* BaAg<sub>6</sub>Sn<sub>6</sub> [#71]: r2SCAN average Bader charge of Ba 1.18 e, average Bader charge of Ag -0.20 e, average Bader charge of Sn 0.00 e
* ZrFe<sub>4</sub>Ga [#216]: r2SCAN imaginary part of the dielectric constant due to interband transitions at 3 eV 17, imaginary part of the dielectric constant due to interband transitions at 5 eV 10
* BaBi<sub>2</sub>Al<sub>2</sub>O<sub>7</sub> [#155], -3% strain applied along the [0001] axis: r²SCAN-L volume 17.3 Å3/atom
* ordered Ba<sub>0.25</sub>Sr<sub>0.5</sub>Ca<sub>0.25</sub>S [#10]: r2SCAN density 3.572 g/cc, average nearest-neighbor distance 3.005 angstrom, lattice parameter a 7.427 angstrom, cell length b 4.289 angstrom, lattice parameter c 7.441 angstrom, β (conventional cell) 109.4 deg
* B2 VRu [Pm-3m]: HSE06 (remark: doubtful: a missing or small moment may come from starting with too little spin, or none) volume 13.1 Å3/atom; vs measured: volume 13.37 Å³/atom (diffraction)
* Ir<sub>6</sub>Al<sub>2</sub>B [#225]: r2SCAN G-modulus 137 GPa, Young's modulus E 356 GPa, Poisson's coefficient ν 0.30, density 16.6 g/cc, bulk modulus (K) 292 GPa, universal anisotropy index A^U 0.04
* W<sub>6</sub>SiAs [#200]: r²SCAN-L volume 15.3 Å3/atom
* Ca3BiTe4 [I4/mmm]: r²SCAN+rVV10 stiffness matrix element C<sub>11</sub> 94.8 GPa, stiffness matrix element C<sub>12</sub> 25.5 GPa, stiffness matrix element C<sub>13</sub> 11.6 GPa, stiffness matrix element C<sub>33</sub> 114 GPa, stiffness matrix element C<sub>44</sub> 14.0 GPa, stiffness matrix element C<sub>66</sub> 11.5 GPa
* Sr<sub>2</sub>Rh<sub>3</sub>Pt [#166], v<sub>Rh</sub><sup>0</sup> center, 24-atom supercell: PBEsol density of states N(E) averaged over approximately E<sub>F</sub> ± 0.4 eV 0.823 states/eV per atom
* RbIn<sub>2</sub>NpBr<sub>6</sub> [#146]: r²SCAN+rVV10 abs(m<sub>spin</sub>) on Np (SOC) 3.62 μ_B, net spin magnetisation including spin-orbit coupling 3.88 μB per formula unit
* eveite (Mn<sub>2</sub>(AsO<sub>4</sub>)(OH)): r²SCAN+U shifted to the HSE06 gap refractive index n (λ → ∞) 1.72, clamped-ion dielectric permittivity ε(∞) 2.97, refractive index n (λ = 589 nm) 1.75, double refraction at long wavelengths 0.018, birefringence Δn at 589 nm 0.020, Abbe number 33; vs measured: refractive index 1.715 (eveite, at 589 nm, orthorhombic crystal), size of the birefringence 0.032 (eveite, at 589 nm)
* Cs2In6Ge3Te14 [P-3m1]: r²SCAN+rVV10 magnitude of C<sub>Q</sub>(In) 80.5 MHz, highest zero-field quadrupole resonance frequency of the In nuclei 13.4 MHz